DFT results

We ran DFT (PBEsol) on LuPd2Si2 in I4/mmm and found that its lowest optical phonon at the zone centre (negative if imaginary) is 101.1 cm⁻¹, its mean linear thermal expansion coefficient at 300 K is 10.91 10⁻⁶/K, its mean Grüneisen parameter at 300 K is 2.008, its heat capacity at constant pressure at 300 K is 117.45 J/(mol K) and its entropy at 298.15 K is 161.65 J/(mol K). We ran PET-MAD, harmonic, at constant volume, on a structure that the potential relaxed and DFT didn't on RuIrInSn$_3$ in R3m, No. 160 and found that its harmonic heat capacity at 298 K by a learned potential is 145.2 J/(mol K). When NaCuH$_3$ in I4/mcm, No. 140 is calculated with r2SCAN, harmonic, at constant volume, the harmonic heat capacity at 298 K by r2SCAN is 67.0 J/(mol K). When AlB2-type TiB$_2$ is calculated with DFT (PBEsol), the lowest optical phonon at the zone centre (negative if imaginary) is 525.6 cm⁻¹, the mean linear thermal expansion coefficient at 300 K is 4.646 10⁻⁶/K, the thermal expansion coefficient across the c axis at 300 K is 3.515 10⁻⁶/K, the thermal expansion coefficient along the c axis at 300 K is 6.908 10⁻⁶/K, the mean Grüneisen parameter at 300 K is 1.277 and the heat capacity at constant pressure at 300 K is 43.71 J/(mol K). In experiments on it, the linear thermal expansion coefficient is 8.1 10⁻⁶/K (AlB2 type), the linear thermal expansion coefficient is 6.63 10⁻⁶/K (polycrystal, in the basal plane, 298 to 1023 K, high-temperature X-ray diffraction), the linear thermal expansion coefficient is 8.6 10⁻⁶/K (hexagonal, along c, 298 to 1273 K) and the heat capacity is 44.76 J/(mol K) (ceramic, 298.15 K, hot pressed, 0.97 wt% C).